Calculated properties

Compound & Space group & System & experiment & Functional & Calculated E$_{gap}$ [eV] \\
\hline
layered antiperovskite Li7O2Br3 & I4/mmm & - & - & DD-r²SCANH with spin-orbit coupling & 7.56 \\
WSSe & P$\bar{3}$m1 & two-dimensional (2D) nanosheet, 4 layers & WSSe (P3m1): optical gap 1.89 eV (film, 1 layer, 4 K, reflectance contrast and photoluminescence) & HSE06@PBE & 1.31 \\